DFT results

* KAlSiO₄ (No. 159): r2SCAN meta-GGA main component V_zz of the EFG tensor at K -1.18 ×10²¹ V/m², quadrupole asymmetry parameter for potassium 0.00, magnitude of the K quadrupole coupling constant 1.72 MHz, highest NQR transition frequency for K 0.860 MHz, main component V_zz of the EFG tensor at Al 0.41 ×10²¹ V/m², quadrupole asymmetry parameter for aluminum 0.00
* HfZrIr6 (P4/mmm): r2SCAN meta-GGA shear modulus μ 169 GPa, modulus of elasticity 425 GPa, Poisson's ratio (μ) 0.26, crystal density 19.2 g/cm3, hydrostatic bulk modulus 296 GPa, Ranganathan–Ostoja-Starzewski anisotropy index 0.53
* Li₂AcBSeS₃ (No. 8): DFT (PBEsol) longitudinal acoustic velocity (polycrystalline average) 4.799 km/s, transverse elastic wave velocity in the polycrystal 2.652 km/s, θ_D^el 329.6 K
* Ba₂SnOF₆ (No. 9): r2SCAN meta-GGA shear modulus μ 27.3 GPa, modulus of elasticity 71.3 GPa, Poisson's ratio (μ) 0.30, crystal density 5.43 g/cm3, hydrostatic bulk modulus 59.0 GPa, Ranganathan–Ostoja-Starzewski anisotropy index 0.96
* Sn₄SeS₃ (No. 6): HSE06 hybrid DFT unit-cell edge length a 6.061 angstrom, lattice parameter b 4.053 angstrom, unit cell dimension c 8.742 angstrom, crystal density 5.287 g/cm3, mean distance to the closest neighbouring atom 2.646 angstrom, lattice parameter β (conventional cell) 108.1 °
* La₁₂BiMg₃Al₅Se₂₇ (No. 1): r2SCAN meta-GGA bulk elastic modulus 49 GPa
* amorphous Si₄₂.₈₆N₅₇.₁₄, Fe_Si, averaged over sites: HSE06 hybrid DFT (remark: this method missed its lab check in oxides; a learned potential made the glass; only 1 of 6 sites gave a value) vertical charge transition level above the VBM, charge -1 to 0 0.23 eV, -1 → 0 charge transition level below the conduction band bottom, atoms fixed in the relaxed structure of charge state -1 3.95 eV, vertical charge transition level above the VBM, charge -2 to -3 4.24 eV, -2 → -3 charge transition level below the conduction band bottom, atoms fixed in the relaxed structure of charge state -2 -0.14 eV
* SrPtGa2Si (Imm2): r2SCAN meta-GGA Sr 4d contribution to N(E_F) in states per eV per Sr atom 0.34, Pt 5d contribution to N(E_F) in states per eV per Pt atom 0.28, Ga 4s contribution to N(E_F) in states per eV per Ga atom 0.044, Ga 4p contribution to N(E_F) in states per eV per Ga atom 0.23, Si 3p contribution to N(E_F) in states per eV per Si atom 0.27
* InGeTaS₅ (No. 2): r2SCAN meta-GGA magnitude of the Ge quadrupole coupling constant 19.4 MHz, highest NQR transition frequency for Ge 3.21 MHz, main component V_zz of the EFG tensor at Ta 6.84 ×10²¹ V/m², quadrupole asymmetry parameter for tantalum 0.41, magnitude of the Ta quadrupole coupling constant 524 MHz, highest NQR transition frequency for Ta 110 MHz
* anatase hafnium oxide, p-type transport: r2SCAN+SOC Seebeck coefficient α for a doping density of 1e+18/cm³ at 900 K 877 μV K⁻¹, Seebeck coefficient α for a doping density of 1e+19/cm³ at 900 K 679 μV K⁻¹, Seebeck coefficient α for a doping density of 1e+20/cm³ at 900 K 481 μV K⁻¹, Seebeck coefficient α for a doping density of 1e+21/cm³ at 900 K 285 μV K⁻¹
* Ga₄P₃Bi (No. 215): r2SCAN+SOC (remark: doubtful: the gap is so narrow that the bands may be crossed or inverted) calculated energy gap 0.1 eV
* YTaO4 (P21/c), (001) surface, ending in O over O and YTa: r2SCAN meta-GGA change in distance of the outermost O atoms from the slab midplane on relaxation -0.21 angstrom
* InₓGa₁₋ₓAs (x = 0.8125)/In₀.₁₈₇₅Al₀.₈₁₂₅As₀.₆₈₇₅Sb₀.₃₁₂₅ heterojunction grown on InP(001): HSE06+SOC CBM of the second layer relative to the first layer 1.07 eV, VBM of the first layer relative to the second layer 0.134 eV, calculated E_g(first layer) 0.421 eV, calculated E_g(second layer) 1.62 eV
* Zr₃GeO₈ (No. 47): r2SCAN meta-GGA hole effective mass (harmonic mean over directions) 2.141 mₑ
* HgGa₄As₄Se (No. 160): r2SCAN+rVV10 electron DOS effective mass 0.046 mₑ, effective conduction band density of states (300 K) 2.4e+17 per cm³, energy offset of the second conduction band from the first 0.53 eV, effective hole mass 0.44 mₑ, hole DOS mass m_dh 1.1 mₑ, effective density of states in the valence band at 300 K 2.7e+19 per cm³
* YCo₃P₂ (No. 59): r2SCAN meta-GGA hydrostatic bulk modulus 181 GPa
* ZnTa₂N₄ (No. 227): r2SCAN meta-GGA shear modulus μ 128 GPa, modulus of elasticity 322 GPa, Poisson's ratio (μ) 0.26, crystal density 9.66 g/cm3, hydrostatic bulk modulus 223 GPa, Ranganathan–Ostoja-Starzewski anisotropy index 0.26
* LaMg₈Sb₆ (No. 148): r2SCAN+rVV10 ρλ product along the least favorable axis 584 ×10⁻¹⁶ Ω m²
* C₁₄H₁₃N₃O₂S (No. 2): r2SCAN+rVV10 shifted to the HSE06 gap n(0) 1.89, optical permittivity ε_opt 3.56, optical constant n at 589 nm 1.98, optical birefringence (λ → ∞) 0.527, Δn at 589 nm 0.663, Abbe coefficient 10
* Si₂Se₃S (No. 8): r2SCAN+rVV10 and r2SCAN Fröhlich polaron constant α of conduction electrons 0.631, binding energy of the electron polaron 36 meV, effective mass of the electron polaron 0.88 mₑ, hole Fröhlich coupling constant 0.762, hole polaron binding energy 43 meV, m_pol (holes) 1.7 mₑ
* ε-Au₃In, +0.75% (001) biaxial strain: r2SCAN meta-GGA unit-cell edge length a 4.728 angstrom, lattice parameter b 6.066 angstrom, unit cell dimension c 5.157 angstrom, crystal density 15.85 g/cm3, mean distance to the closest neighbouring atom 2.921 angstrom, shortest In nearest-neighbour distance 2.924 angstrom [observed: Au3In (Pmmn): a = 4.746, b = 5.864, c = 5.168 Å (diffraction, on the paper's own axes)]
* CoReAs₂ (No. 194): HSE06 hybrid DFT bulk elastic modulus 202 GPa
* Na2PmSmS4 (P2/m): r2SCAN shifted to the HSE06 gap (remark: 4f levels left out) photon energy hν at the 1 per micron onset of direct absorption 3.72 eV, calculated absorption threshold measured from the band-gap energy 0.63 eV, photon energy hν at the 10 per micron onset of direct absorption 3.79 eV, 589 nm absorption coefficient due to k-conserving transitions 0.00 per μm, ideal solar cell efficiency η (thickness L = 0.5 μm, direct absorption) 0.4 %
* Pb₂Fe₂OS₂F₂ (No. 139), -2% (001) biaxial strain: HSE06 hybrid DFT largest on-site spin moment 3.447 Bohr magnetons, strain energy E_s 8.132 meV/atom, avg. in-plane stress (+ = tension) -3.976 GPa
* GeSi₂P₄ (No. 2): r2SCAN+rVV10 E_f -0.1 eV/atom
* ZnBeI₄ (No. 23): r2SCAN+rVV10 main component V_zz of the EFG tensor at Zn -1.02 ×10²¹ V/m², quadrupole asymmetry parameter for zinc 0.05, magnitude of the Zn quadrupole coupling constant 3.01 MHz, highest NQR transition frequency for Zn 0.901 MHz, main component V_zz of the EFG tensor at Be 0.05 ×10²¹ V/m², quadrupole asymmetry parameter for beryllium 0.14
* Bi₂CuSnSe₅ (No. 36): r2SCAN+rVV10 E_f -0.4 eV/atom
* B2 ZrPt(100) surface, top layer half a plane of Pt, then Zr: r2SCAN meta-GGA direction-averaged surface stress (tensile positive) 1.7 N/m
* MnPdP (No. 129): r2SCAN meta-GGA logarithmic volume derivative of the magnetic moment 1.56, hydrostatic bulk modulus 151 GPa
* Sr8Mg2Zn (C2/m): r2SCAN meta-GGA main component V_zz of the EFG tensor at Mg -0.35 ×10²¹ V/m², quadrupole asymmetry parameter for magnesium 0.77, magnitude of the Mg quadrupole coupling constant 1.67 MHz, highest NQR transition frequency for Mg 0.459 MHz, main component V_zz of the EFG tensor at Zn 2.27 ×10²¹ V/m², quadrupole asymmetry parameter for zinc 0.96
* CaCuAgSi2 (I-4m2): r2SCAN meta-GGA average volume per atom 18 Å3/atom
* B₂S₂O₉ (No. 5), electrons in the conduction band: HSE06+SOC largest ratio of power factor to scattering time at 300 K 3.3 ×10¹⁰ W/(m K² s), largest ratio of power factor to scattering time at 600 K 8.7 ×10¹⁰ W/(m K² s), largest ratio of power factor to scattering time at 900 K 15 ×10¹⁰ W/(m K² s)